Calculated properties

Formula & Symmetry & Case & expt. & Method & Remark & Calculated band gap [eV] \\
\hline
Mg3Rh2H12 & Pn-3, No. 201 & - & - & DFT-r2SCAN & - & 2.96 \\
Sn3S3Se2Te & P3m1, No. 156 & - & - & HSE03 & - & 0.00 \\
Ga3B2P3Sb2 & R3m, No. 160 & - & - & DFT-HSE06 & - & 0.00 \\
FeP & Cmcm, No. 63 & - & - & DFT (LDA) & - & 0.00 \\
Ti6Sc2N & P-3m1, No. 164 & - & - & DFT-HSE06 & - & 0.00 \\
Ba2MnGaS5 & Cmc21, No. 36 & - & - & DFT-HSE06 & - & 0.78 \\
Yb2Ti(BO3)2 & C2/m, No. 12 & - & - & DFT-HSE06 & - & 1.85 \\
Ti3GeO8 & C222, No. 21 & - & - & PBE0 & - & 4.69 \\
K4BeP2 & R-3m, No. 166 & - & - & r2SCAN+rVV10 & - & 1.53 \\
Li4FePdO6 & C2 & - & - & DFT-HSE06 & - & 1.25 \\
ThNi2Ge2 & I4/mmm & - & - & DFT-HSE06 & - & 0.00 \\
Na2FeMoO4 & P2/m, No. 10 & - & - & r2SCAN+U & - & 1.75 \\
Zr4S6SeTe & P3m1, No. 156 & - & - & DFT-HSE06 & - & 0.00 \\
VNi7 & P-6m2, No. 187 & - & - & DFT-HSE06 & - & 0.00 \\
Li4In3AlGe4 & P-43m, No. 215 & - & - & G0W0 with spin-orbit coupling & - & 0.62 \\
Cu2B2SeS3 & C2, No. 5 & - & - & DFT-HSE06 & - & 2.57 \\
ZnSb2O6 & C2/m, No. 12 & - & ZnSb2O6 (P42/mnm): band gap = 3.35 eV (powder, UV-vis diffuse reflectance) & DFT-PBEsol & - & 0.66 \\
Mg2Sc3MnS8 & R-3m & - & - & DFT-HSE06 & - & 0.00 \\
SrZnNiF6 & P-31c, No. 163 & - & - & DFT-HSE06 & - & 6.34 \\
PrP3O9 & C2221, No. 20 & - & - & DFT-r2SCAN & 4f levels left out & 6.29 \\
Ti2InGa & P4/mmm, No. 123 & cell parameters taken from Ti2InAl & - & WC & - & 0.00 \\
In8PAs7 & R3m, No. 160 & - & - & DFT-r2SCAN & - & 0.16 \\
Li5ICl4 & R-3m & - & - & DFT-r2SCAN & - & 3.92 \\
SrSmCrRuO6 & P21, No. 4 & - & - & DFT-r2SCAN & 4f levels left out & 0.00 \\